With DFT (r2SCAN), we obtain for Ti4CoC2 [Cmcm] a number of electrons in occupied 3d states per Ti atom of 2.8, a centre of gravity of the occupied Ti 3d states with respect to the Fermi energy of -2.14 eV, a number of electrons in occupied 3d states per Co atom of 7.9, a centre of gravity of the occupied Co 3d states with respect to the Fermi energy of -2.04 eV, a number of electrons in occupied 2p states per C atom of 3.4 and a centre of gravity of the occupied C 2p states with respect to the Fermi energy of -3.15 eV.
With r2SCAN+U, we obtain for In3UI2Br6 [No. 12] an electron effective mass along a direction 15° from [10−1] of 0.28 mₑ, an electron effective mass along b of 0.75 mₑ and an electron effective mass along a direction 31° from [101] of 7.0 mₑ.
With r2SCAN+U, we obtain for LiLa2MoO6 [No. 14] a ρ of 6.27 g/cm3 and a decomposition energy ΔEd (compound minus competing phases) of -1 meV atom⁻¹.
With vdW-DF, we obtain for In2Ti2O7 [No. 12] an E_form of -2.62 eV atom⁻¹.
Calculations on C13H12Br2N2Zn [No. 2] with r2SCAN+rVV10 yield a me* at 17° from b of 6.8 mₑ and an electron effective mass at 11° from the c axis of 7.8 mₑ.
Calculations on C4H10Cl2N6O4Zn [No. 14] with BEEF-vdW yield an average volume per atom of 11.1 A^3/atom. When it is measured, the volume is 10.23 Å³/atom (diffraction).
Calculations on SrFeSbO5 [No. 15] with r2SCAN+U yield a Néel point of 50 K, a TMF of 67 K, a Curie-Weiss temperature θCW of -73 K, a spin-wave bandwidth of 7.5 meV, a speed of the fastest magnons of 4.6 km/s and a velocity of the slowest spin waves of 2.2 km/s.
Calculations on Mg3AgIn4 [No. 12] with DFT (r2SCAN) yield an optical absorption per unit volume of a small spherical particle in water between 400 and 700 nm of 6.4 μm²/μm³ and an optical absorption per unit volume of a small spherical particle in water between 700 and 1350 nm of 1.7 μm²/μm³.